Simulation summary

zinc-blende GeSi (F-43m), temperature: 300 by Boltzmann equation in r²SCAN+rVV10 → mean phonon thermal conductivity κph at 300 K calculated using r2SCAN with van der Waals corrections 136.5 W m-1 K-1, smallest principal value of the lattice thermal conductivity tensor at 300 K from the Boltzmann transport equation with r²SCAN 136.47 W m-1 K-1, highest-to-lowest directional ratio of lattice thermal conductivity κl at 300 K obtained by solving the BTE with r2SCAN force constants 1.00, mean relative spectral width of the phonon modes at 300 K from Boltzmann transport theory at the r²SCAN level 0.20 %, ratio of coherence conductivity κc to total lattice thermal conductivity κL at 300 K (BTE with the r2SCAN functional) 0.00 %
Fe3RuS8 (R-3, rhombohedral), temperature: 300 by Boltzmann equation in r²SCAN+rVV10 → mean phonon thermal conductivity κph at 300 K calculated using r2SCAN with van der Waals corrections 33.0 W m-1 K-1, smallest principal value of the lattice thermal conductivity tensor at 300 K from the Boltzmann transport equation with r²SCAN 32.84 W m-1 K-1, highest-to-lowest directional ratio of lattice thermal conductivity κl at 300 K obtained by solving the BTE with r2SCAN force constants 1.00, mean relative spectral width of the phonon modes at 300 K from Boltzmann transport theory at the r²SCAN level 0.20 %, ratio of coherence conductivity κc to total lattice thermal conductivity κL at 300 K (BTE with the r2SCAN functional) 1.00 %
zinc-blende BP (F-43m, cubic), temperature: 300 by Boltzmann equation in r²SCAN+rVV10 → mean phonon thermal conductivity κph at 300 K calculated using r2SCAN with van der Waals corrections 481.6 W m-1 K-1, smallest principal value of the lattice thermal conductivity tensor at 300 K from the Boltzmann transport equation with r²SCAN 481.61 W m-1 K-1, highest-to-lowest directional ratio of lattice thermal conductivity κl at 300 K obtained by solving the BTE with r2SCAN force constants 1.00, mean relative spectral width of the phonon modes at 300 K from Boltzmann transport theory at the r²SCAN level 0.15 %, ratio of coherence conductivity κc to total lattice thermal conductivity κL at 300 K (BTE with the r2SCAN functional) 0.11 % [lab value: thermal conductivity = 490 W/(m K) (295 K, time-domain thermoreflectance)]
BeGeAs2 (I-42d), temperature: 300 by Boltzmann equation in r²SCAN+rVV10 → mean phonon thermal conductivity κph at 300 K calculated using r2SCAN with van der Waals corrections 47.1 W m-1 K-1, smallest principal value of the lattice thermal conductivity tensor at 300 K from the Boltzmann transport equation with r²SCAN 45.92 W m-1 K-1, highest-to-lowest directional ratio of lattice thermal conductivity κl at 300 K obtained by solving the BTE with r2SCAN force constants 1.04, mean relative spectral width of the phonon modes at 300 K from Boltzmann transport theory at the r²SCAN level 0.25 %, ratio of coherence conductivity κc to total lattice thermal conductivity κL at 300 K (BTE with the r2SCAN functional) 0.29 %